Formula; Symmetry; Method; Remark; Result; experimental value
CsAgFe2Br8; P-3; HSE06; -; computed E_g (direct) 2.48 eV; -
G-lanthanum disilicate; P2_1/c, no. 14; HSE06; -; computed E_g (direct) 6.94 eV; -
Li2O2; P42/mnm; HSE06; -; "computed E_g (direct) 5.82 eV; computed SOC-corrected band gap 5.41 eV"; Li2O2 (P63/mmc): optical gap 3.0 eV (powder, 295 K, UV/Vis diffuse reflectance)
SrCuF5 (strontium copper fluoride); C2/c, no. 15; HSE06; -; computed E_g (direct) 3.53 eV; -
haydeeite (Cu3Mg(OH)6Cl2); -; r2SCAN+U+rVV10; -; computed E_g (direct) 2.46 eV; -
Eu2Zn(BO3)2; C2/m, no. 12; HSE06; -; computed E_g (direct) 2.44 eV; -
AlF3; Pm-3m; GW (G₀W₀@r2SCAN); -; "computed E_g (direct) 14.24 eV; Z(VBM) 0.85; CBM quasiparticle weight Z 0.91"; AlF3 (R-3c): band gap 11.0 eV (approximate value)
tungsten oxytetrafluoride (WOF4); P-1, no. 2; PBE; it relaxed far from the starting structure; computed E_g (direct) 4.60 eV; -
RaSiAs2; I-42d; r2SCAN+rVV10; -; "computed E_g (direct) 0.87 eV; computed SOC-corrected band gap 0.86 eV"; -
MgHBr; Pbca; r2SCAN+rVV10; -; computed E_g (direct) 4.89 eV; -
Sr2TmTaO6 (strontium thulium tantalum oxide); P2_1/c, no. 14; HSE06; 4f levels left out; "computed E_g (direct) 5.56 eV; computed SOC-corrected band gap 5.41 eV; computed smallest direct gap including spin–orbit coupling (SOC) 5.45 eV"; -
LiHI3; P-1, no. 2; HSE06; -; "computed E_g (direct) 2.74 eV; computed SOC-corrected band gap 2.26 eV; computed smallest direct gap including spin–orbit coupling (SOC) 2.54 eV"; -
Tl3IrF7 (thallium iridium fluoride); Cm, no. 8; HSE06; -; computed E_g (direct) 1.58 eV; -
AgCu2VSe4 (silver copper vanadium selenide); P-42m, no. 111; HSE06; -; "computed E_g (direct) 1.94 eV; computed SOC-corrected band gap 1.60 eV"; -
NaAg2EuF8 (sodium silver europium fluoride); I422, no. 97; r2SCAN; -; computed E_g (direct) 0.79 eV; -
Sr6NbO8; Fm-3m; HSE06; -; computed E_g (direct) 1.43 eV; -